DFT results

## tetragonal BaS$_2$ in I4/mcm
PBEsol results
energy of formation: -1.48 eV/atom

## tetragonal CoCuYBaO$_5$ in P4mm
r²SCAN+U results
energy of formation: -2.33 eV/atom

## trigonal FeMo2O8Tl in P-3m1, no. 164
r²SCAN+U results
energy of formation: -1.79 eV/atom

## triclinic C$_5$H$_9$BrI$_5$N$_5$O in P$\bar{1}$
r²SCAN+rVV10 results
energy of formation: -0.27 eV/atom

## triclinic Zn$_3$Cu$_6$As$_4$S$_{12}$ in P1
r²SCAN results
energy of formation: -0.43 eV/atom

## monoclinic Ga$_3$Zr$_5$HfN$_3$ in Cm
GAM results
energy of formation: -0.83 eV/atom

## trigonal Hf$_2$N$_2$Se in P$\bar{3}$m1
vdW-DF results
remark: doubtful: it includes the strain energy of another functional's geometry
energy of formation: -1.83 eV/atom

## Zr4Se3S in C2
r²SCAN results
energy of formation: -1.61 eV/atom

## D022 Pt$_3$V in I4/mmm
r²SCAN results
energy of formation: -0.52 eV/atom
observed: formation enthalpy = -110 kJ/mol (direct synthesis calorimetry at 1473 K)

## monoclinic Bi$_3$SmS$_6$ in P2$_1$/m
r²SCAN+rVV10 results
energy of formation: -0.94 eV/atom

## trigonal Al$_4$Ga$_2$Sb$_5$P in P3m1
PBEsol results
energy of formation: -0.13 eV/atom

## trigonal Al$_2$Se$_3$ in P3m1
PET-MAD-S 1.6+D3(BJ) (machine-learned potential) results
energy of formation: -0.99 eV/atom
observed: Al2Se3 (phase not stated): formation enthalpy = -542.7 kJ/mol (298 K)

## hexagonal PtAcP in P6$_3$/mmc
r²SCAN results
energy of formation: -1.49 eV/atom

## Zr2FeRh in P4/mmm
AM05 results
energy of formation: -0.50 eV/atom

## InGa2Sb3 in Cc
r²SCAN results
energy of formation: -0.23 eV/atom

## monoclinic Ni$_9$Pd$_3$Co$_2$Mn in Cm
r²SCAN results
remark: doubtful: it includes the strain energy of another functional's geometry
energy of formation: 0.04 eV/atom

## TaNbW3 in I4mm
r²SCAN+rVV10 results
energy of formation: -0.07 eV/atom

## orthorhombic CrAg$_2$F$_5$ in Immm
r²SCAN+U results
energy of formation: -2.15 eV/atom

## YRhZn in Cmcm
LDA results
remark: doubtful: it includes the strain energy of another functional's geometry
energy of formation: -0.67 eV/atom

## triclinic Ag$_3$CuSi$_2$Se$_6$ in P1
PET-OMat-S (machine-learned potential) results
energy of formation: -0.26 eV/atom

## orthorhombic Lu$_3$LaTe$_4$F$_4$ in Imm2
PBEsol results
energy of formation: -2.47 eV/atom

## hexagonal Y$_3$NaSiS$_7$ in P6$_3$
r²SCAN results
energy of formation: -1.85 eV/atom

## trigonal Zn$_2$RaP$_2$ in P$\bar{3}$m1
r²SCAN results
energy of formation: -0.70 eV/atom

## hexagonal Zn$_5$Mg in P6/mmm
r²SCAN results
energy of formation: -0.03 eV/atom